Computed values

formula; space group; method; volume [Å³/atom]; expt.
monoclinic thallium tetrachloroaurate; C2/m; r2SCAN+rVV10; 28; TlAuCl4 (C2/c): volume 28.26 Å³/atom (diffraction)
LaHgI3Br2; Pm; r2SCAN+rVV10; 40; -
rhombohedral CaBaNI; R3m; r2SCAN+rVV10; 26; -
tetragonal lead fluoride iodide; P4/nmm; optB86b-vdW; 26; volume 26.33 Å³/atom (293 K, diffraction)